First-principles data

At the HSE06 hybrid DFT level, Mn₂RuAuSb₂ (P4̄m2, #115) shows a net magnetic moment of 1.34 μB/atom.

At the r2SCAN+U level, Ce₂U₂O₇ (Fd3̄m, #227) shows a net magnetic moment of 0.55 μB/atom.

At the r2SCAN+rVV10 level, BaSrMnSe₃ (Pnma, #62) shows a net magnetic moment of 0.00 μB/atom.

At the BEEF-vdW level, CoNiZnO4 (Imma) (at 2.5 GPa) shows a net magnetic moment of 0.14 μB/atom.

According to r2SCAN meta-GGA, SrY2BiSe6 (P63/mcm) has a net magnetic moment of 0.00 μB/atom.

At the GGA-PBEsol level, ZrCo₅ (F4̄3m, #216) shows a net magnetic moment of 1.09 μB/atom.

According to r2SCAN meta-GGA, EuHg₂In (Fm3̄m, #225) has a net magnetic moment of 0.00 μB/atom.

According to BEEF-vdW, Sc₆CoNi (Pmmm, #47) has a net magnetic moment of 0.01 μB/atom.

According to r2SCAN+rVV10, Cu₃Sn₂O₅ (P2₁/c, #14) has a net magnetic moment of 0.00 μB/atom.

Experimentally, LaCrGe3 (P63/mmc) has a saturation moment per atom of 0.25 μB (hexagonal). At the r2SCAN meta-GGA level, LaCrGe₃ (P6₃/mmc, #194) shows a net magnetic moment of 0.00 μB/atom.

According to r2SCAN+rVV10, Pt₃Se₂ (P3̄m1, #164) has a net magnetic moment of 0.00 μB/atom.

According to r2SCAN meta-GGA, Pb2CoNpO8 (Cmmm) has a net magnetic moment of 0.00 μB/atom.

At the r2SCAN meta-GGA level, aluminium phosphate (Cmmm, #65) shows a net magnetic moment of 0.00 μB/atom.

According to r2SCAN+rVV10, Pt₂Sn (I4/mmm, #139) has a net magnetic moment of 0.00 μB/atom.

At the r2SCAN meta-GGA level, FeSc₂Ge₂ (Immm, #71) shows a net magnetic moment of 0.32 μB/atom.

At the r2SCANh level, lanthanum nitride (Imm2, #44) shows a net magnetic moment of 0.00 μB/atom.